DFT results

When Si₉₀N₁₀ glass (2.528 g/cm3) is calculated with r2SCAN+rVV10 (remark: a learned potential made the glass), the E is 126.759 GPa, the mean nearest-neighbour bond distance is 2.249 Å, the formation energy per atom is 0.093 eV/atom and the mean normal stress (positive in compression) is 3.356 GPa.
We ran r2SCAN+rVV10 on CeSbTe [P4/nmm] and found that its mean Bader atomic volume of cerium is 21.5 Å^3, its mean Bader atomic volume of antimony is 30.7 Å^3 and its mean Bader atomic volume of tellurium is 37.4 Å^3.
When CaYAu2Ge2 [P-3m1] is calculated with PET-OMat-S (machine-learned potential), the B0 is 67 GPa.
We ran r²SCAN on Zr3Ti4As4 [Immm] and found that its average volume per atom is 18 Å³ per atom.
We ran r²SCAN on Pt3Al [I4/mcm] and found that its E_f is -0.7 eV/atom. Measurements on Pt3Al (P4/mbm) find a formation enthalpy of -280 kJ/mol (quoted from the de Boer 1988 and Pretorius 1991 compilations).
When Ba4InPu3O12 [P-1] is calculated with r2SCAN+U, the ΔE_hull is 19 meV/atom and the D_calc is 8.08 g cm⁻³.
When a sulfur substitutional on oxygen in beta-magnesium pyrophosphate (crystallographic position 8j, x/a = 0.23, y/b = 0.15, z/c = 0.22) is calculated with r2SCAN with HSE06 band edges (remark: further charges may be stable), the PL band width W(300 K) for electron capture by the +1 state is 0.83 eV.
When trigonal potassium strontium neptunium oxide (K₃SrNp₂O₉) [P-3m1] is calculated with r²SCAN, the magnitude of the Np spin magnetic moment with spin-orbit coupling is 0.46 μB.
We ran r2SCAN+rVV10 on Mn2PtSe6 [C2/m] (at 300 K) and found that its median speed of the phonons responsible for heat conduction along the hardest heat-flow direction is 1.1 km s⁻¹ and its κ-weighted median phonon lifetime for transport along the least conductive direction is 72 ps.
We ran HSE on monoclinic titanium palladium antimonide (Ti₃Pd₄Sb₄) [Pm] and found that its calculated energy gap is 0.0 eV.
We ran r2SCAN+rVV10 on SrGa2Br4 [C2/m] and found that its ΔE_hull is 117 meV/atom, its cohesive energy (E_coh) is 3.28 eV/atom and its D_calc is 4.13 g cm⁻³.
When BaCuSi2 [Pmmn] is calculated with r²SCAN, the Drude plasma energy ħΩ_p is 3.66 eV, the rms Fermi velocity ⟨v_F²⟩^(1/2) is 6.02 ×10⁵ m/s, the figure of merit ρ0λ is 23.8 ×10⁻¹⁶ Ω m², the minimum plasma energy ħω_p is 0.87 eV, the ωp,max is 4.51 eV and the resistivity–mean free path product along the best axis is 16.0 ×10⁻¹⁶ Ω m².
We ran r²SCAN on ThSi2 [P6/mmm] and found that its modulus of rigidity (G) is 51 GPa and its E is 133 GPa.
We ran r2SCAN+rVV10 shifted to the HSE06 gap on C13H14O3S2 [P21] and found that its direct absorption edge (α = 1 μm⁻¹) is 4.48 eV, its calculated offset of the absorption onset above the band gap is 0.19 eV, its direct absorption edge (α = 10 μm⁻¹) is 5.15 eV, its direct optical absorption coefficient α at λ = 589 nm is 0.00 per μm and its ideal PCE at 0.5 μm absorber thickness (direct transitions only) is 0.0 %.
When tetragonal La₂PdZn₄Ga₃ intermetallic [P-4m2] is calculated with r²SCAN, the Drude plasma energy ħΩ_p is 4.23 eV, the rms Fermi velocity ⟨v_F²⟩^(1/2) is 6.17 ×10⁵ m/s, the figure of merit ρ0λ is 18.3 ×10⁻¹⁶ Ω m², the minimum plasma energy ħω_p is 4.13 eV, the ωp,max is 4.29 eV and the resistivity–mean free path product along the best axis is 17.6 ×10⁻¹⁶ Ω m².
We ran LDA+U on trigonal LaNiO₆Cl [P312] (remark: not the ground state) and found that its magnetization M is 0.2 μ_B/atom.
When monoclinic yttrium chromium oxide (Y₂CrO₆) [P2₁/m] is calculated with r²SCAN, the signed distance to the hull of all other phases (positive above) is -35 meV/atom.
We ran r²SCAN on hexagonal Sr₂Pd₇Al₁₂ intermetallic [P-6] and found that its interband contribution to ε2 at 3 eV is 14 and its interband contribution to ε2 at 5 eV is 5.9.
When La4Zn5P [Pmmn] is calculated with r²SCAN (remark: the magnetic order is undecided), the magnetization M is 0.2 μ_B/atom.
We ran r2SCAN+rVV10 shifted to the HSE06 gap on tetragonal Rb₂ReBr₅F [I4mm] and found that its direct absorption edge (α = 1 μm⁻¹) is 3.21 eV, its calculated offset of the absorption onset above the band gap is 0.47 eV, its direct absorption edge (α = 10 μm⁻¹) is 3.25 eV, its direct optical absorption coefficient α at λ = 589 nm is 0.00 per μm and its ideal PCE at 0.5 μm absorber thickness (direct transitions only) is 2.0 %.
We ran HISS on ruthenium at a substitutional site in diamond-cubic germanium (1-in-54 replacement) and found that its calculated largest energy gap near the Fermi level is 1.069 eV and its calculated energy separation between the highest filled and lowest empty states is 1.069 eV.
When rhombohedral SrAl₂Sb₂O₇ [R32] is calculated with r²SCAN, the NLO coefficient d_powder is 1.73 pm/V, the largest nonlinear optical coefficient d with fundamental and second harmonic polarised in the same direction is 2.51 pm/V and the Miller's ratio is 0.142 pm/V.
When trigonal gallium aluminum nitride (GaAlN₂) [P3m1] is calculated with r²SCAN, the temperature derivative of thermal pressure in the a direction at 300 K is 2.1 MPa/K, the thermal pressure coefficient along the b axis at 300 K is 2.1 MPa/K and the c-axis thermal pressure coefficient at 300 K is 1.9 MPa/K.
When monoclinic C₄HClN₂S₂ [P2₁/c] is calculated with r2SCAN+rVV10, the electron effective mass me* along the b direction is 1.5 m_e, the electron effective mass along the c axis is 2.1 m_e and the effective mass of electrons normal to the (100) plane is 3.4 m_e.